First-principles data

r2SCAN+rVV10 run on C16H17ClO in P-1, No. 2 finished: C 2p orbital occupancy per atom = 2.9, carbon 2p band centre (filled states only, valence band top at zero) = -4.94 eV, H 1s orbital occupancy per atom = 0.7, hydrogen 1s band centre (filled states only, valence band top at zero) = -5.39 eV, O 2p orbital occupancy per atom = 4.6, oxygen 2p band centre (filled states only, valence band top at zero) = -3.62 eV
r2SCAN run on lanthanum yttriate in P21/m, No. 11, temp. 600 K finished: phonon frequency below which 50% of the heat is carried for a grain size of 100 nm = 65 cm⁻¹, phonon frequency below which 90% of the heat is carried for a grain size of 100 nm = 286 cm⁻¹
r2SCAN run on Ca2Pd3ZnAs4 in P-4m2, No. 115 finished: free-carrier plasma energy without interband screening = 3.56 eV, minimum unscreened ħω_p over polarizations = 2.88 eV, lowest plasmon energy ħω_pl = 15.05 eV, −ε′/ε″ (633 nm) = 0.21, opaque-surface solar absorptance α_sol = 46 %, luminous transmittance of a 10 nm thick film = 48 %
r2SCAN+rVV10 run on I4/m Ti5Te4(100) on P21/c Ba2TiO4(10-1) (remark: this method failed a lab check: work of separation) finished: work of separation (WoS) = 0.94 J/m2
HSE06 run on Au4HgP10 in R3m, No. 160 finished: calculated electronic band gap E_g with SOC included = 0.00 eV
PBEsol run on CaVS3 in Pnma, No. 62 finished: total magnetic moment per atom = 0.18 μB/atom
r2SCAN+U run on SmBiNi2O6 in R3, No. 146 finished: average Bader volume per Sm atom = 15.3 Å³, average Bader volume per Bi atom = 13.5 Å³, average Bader volume per Ni atom = 8.9 Å³, average Bader volume per O atom = 12.4 Å³
r2SCAN run on Rb3Pu2O7 in I4/mmm, No. 139 finished: ΔE_hull = 56 meV atom⁻¹, crystal binding energy relative to isolated atoms = 4.93 eV/atom, volumetric mass density = 6.82 g/cm^3, energy of formation including the spin-orbit interaction = -2.610 eV/atom
r2SCAN run on Ba2PdSi3 in Fmmm, No. 69 finished: Ba 5p orbital occupancy per atom = 6.0, Ba 5p-band center vs. E_F (occupied states) = -13.41 eV, Pd 4d orbital occupancy per atom = 9.4, Pd 4d-band center vs. E_F (occupied states) = -2.98 eV, Si 3p orbital occupancy per atom = 3.3, Si 3p-band center vs. E_F (occupied states) = -2.50 eV
r2SCAN run on Mg3TaN3 in Cmcm finished: volumetric mass density = 5.361 g/cm^3, average nearest-neighbour interatomic distance = 2.024 Å, cell parameter a = 7.817 Å, unit-cell parameter b = 10.60 Å, length of lattice vector c = 4.426 Å, mean distance between the Mg site and its first-shell neighbors = 2.209 Å
HSE06+D3 run on Ba2ZnGaAsO3 in P4/nmm, No. 129 finished: ΔH_f = -2.04 eV/atom
HSE06 run on Rb2Pm2HfSe6 in C2/m, No. 12 (remark: 4f levels left out) finished: calculated minimum direct energy gap = 2.75 eV, calculated electronic band gap E_g with SOC included = 2.23 eV, calculated direct band gap with SOC = 2.73 eV
PBEsol run on ZnBe2S2Se in C222 finished: static relative permittivity = 13.2
r2SCAN+rVV10 with HSE06 band edges run on AlAs(110) (F-43m) with a SrZnF4(001) (I41/a) overlayer finished: VBO (SrZnF4 relative to AlAs) = -5.30 eV, CBO (SrZnF4 relative to AlAs) = 0.38 eV
r2SCAN+SOC run on ZrCoSi in Pnma, No. 62, (100)-plane biaxial strain: +3% finished: calculated band-gap energy = 0.00 eV
r2SCAN run on calcium ferrite-type MgAl2O4 in Pnma finished: cell volume per atom = 8.6 A^3/atom [measured: MgAl2O4 (Fd-3m): volume 9.87 Å³/atom (diffraction)]
HSE06 run on Zn3CrN4 in Pmn21, No. 31 finished: calculated band-gap energy = 2.22 eV
r2SCAN+rVV10 run on Fr2Pd3US6 in Fmmm, No. 69 finished: depth of the other spin channel's band edge below the valence band maximum = 0.84 eV, energy separation between the spin-up and spin-down conduction band minima = 0.31 eV
r2SCAN run on Rb2CdF2I2 in I4/mmm, No. 139, -1.5% equibiaxial strain in (001), other strain components zero finished: calculated band-gap energy = 2.99 eV
r2SCAN with HSE06 band edges run on PdSn4 in contact with AlN(0001) (remark: this method failed its lab check) finished: electron Schottky barrier = 2.25 eV, hole Schottky barrier = 3.35 eV
r2SCAN run on magnesium molybdate in I41/amd, No. 141 finished: calculated direct band gap = 4.119 eV [measured: MgMoO4 (C2/m): optical gap 4.97 eV (the energy at which the edge's Urbach tails converge, from 100 to 500 K, by optical absorption, on a single crystal)]
r2SCAN+U run on CoFe3(PO4)4 in Pm finished: total magnetic moment per atom = 0.04 μB/atom
PBEsol+DMFT run on Sn3VS7Te in P3m1, No. 156, lattice fixed to that of Sn3ZrS7Te finished: largest local d moment surviving at long times in the paramagnet = 1.443 μB, largest equal-time local magnetic moment of any d shell = 2.207 μB, mass enhancement m*/m = 2.638
r2SCAN+rVV10 with HSE06 band edges run on Ag3SbSe2S2 in C2, No. 5, antimony-on-silver antisite, Wyck. 2a, frac. coords. 0 0 0, most defect-favoring growth limit (remark: further charges may be stable; From another starting structure this defect rearranged the whole cell, so a lower form exists, its energies are upper limits, and its levels may be wrong) finished: ΔE_f(q = +2) with the Fermi energy at the VBM = 0.55 eV, ΔE_f(q = +1) with the Fermi energy at the VBM = 1.00 eV, ΔE_f(q = 0) with the Fermi energy at the VBM = 1.43 eV